First-principles data

Within PBEsol, Au<sub>3</sub>RhMg<sub>4</sub> (Im-3m, #229) is found to have a ρ of 9.960 g/cm³, a ⟨d<sub>NN</sub>⟩ of 2.777 Å, a lattice constant a of 6.413 Å, a mean interatomic distance between rhodium and its 8 nearest neighbouring atoms of 2.777 Å and a mean interatomic distance between gold and its 8 nearest neighbouring atoms of 2.777 Å.
Within r²SCAN+D4, Al<sub>2</sub>CF<sub>2</sub> (I-4m2, #119) is found to have a magnetic moment per atom of 0.00 μB/atom.
γ-MoC (P-6m2) (at 5 GPa) was studied in PBEsol, where its relative volume change equals -1.306 %.
CrP<sub>2</sub>O<sub>7</sub> (P2<sub>1</sub>, #4) was studied in r²SCAN+rVV10, where its largest atomic magnetic moment equals 1.71 Bohr magnetons, its μ<sub>0M</sub> equals 0.19 T and its energy advantage of parallel spin alignment over the best alternative arrangement equals 5.6 meV per magnetic atom.
Within r²SCAN+rVV10, PdK<sub>2</sub>P<sub>2</sub> (Cmcm, #63) is found to have a volume of 24.0 Å^3/atom. When PdK2P2 (Cmcm) is measured, the volume is 26.05 Å³/atom (diffraction).
Within MS2, Al<sub>4</sub>PAsSb<sub>2</sub> (I-42m, #121) is found to have an electron band mass of 0.24 m₀.
MnKTe<sub>2</sub> (I-4m2, #119) was studied in HSE06, where its calculated VBM–CBM gap equals 0.00 eV.
Al4PAs3 (I-42m) was studied in GFN1-xTB (tight binding), where its compression modulus equals 68 GPa.
fluorite-type SrCl2 (Fm-3m) (-1% biaxial strain in the (110) plane) was studied in PBEsol, where its ρ equals 3.218 g/cm³, its ⟨d<sub>NN</sub>⟩ equals 2.971 Å, its min. Cl–1NN distance equals 2.971 Å, its longest center-to-vertex distance in the Cl coordination polyhedron equals 2.997 Å and its out-of-plane strain ε<sub>⊥</sub> for the (110) orientation equals 1.008 %. In the lab, unstrained SrCl2 (Fm-3m) shows a density of 3.05 g/cm³ (288 to 298 K).
Within PBEsol, Cd<sub>4</sub>Mg<sub>4</sub>Ba (I4/mmm, #139) is found to have a ρ of 5.10 g/cm³ and a density of states at the Fermi energy of 0.46 per eV per atom.
MoAlC<sub>2</sub> (P-6m2, #187) was studied in PBE, where its volume equals 11.6 Å^3/atom.
cubic antiperovskite K<sub>3</sub>OI was studied in HSE06@PBE, where its calculated VBM–CBM gap equals 2.64 eV.
Rb<sub>2</sub>TeI<sub>6</sub> (Fm-3m, #225) was studied in PBE, where its ΔH<sub>f</sub> equals -0.78 eV per atom.
Within r²SCAN+U+rVV10, CrNa<sub>5</sub>Cl<sub>8</sub> (Cmmm, #65) is found to have a volume of 23.6 Å^3/atom.
ScAlN2 (R-3m) (-0.8% biaxial strain in the (0001) plane) was studied in PBEsol, where its lowest zone-centre optic mode frequency (negative when imaginary) equals 220.4 cm-1, its direction-averaged lattice contribution to the thermal conductivity at 300 K equals 29.34 W m-1 K-1, its lattice thermal conductivity κ<sub>⊥</sub> (normal to c) at 300 K equals 29.66 W m-1 K-1, its c-axis lattice thermal conductivity at 300 K equals 28.70 W m-1 K-1 and its average κ<sub>L</sub> at 300 K (isotopically pure) equals 29.35 W m-1 K-1.
Within r2SCAN, Tl<sub>4</sub>HgSmLi<sub>4</sub> (P4/m, #83) is found to have a ρ of 9.05 g/cm³, an energy relative to the most stable decomposition products of 39 meV per atom and a density of states at the Fermi energy of 0.43 per eV per atom.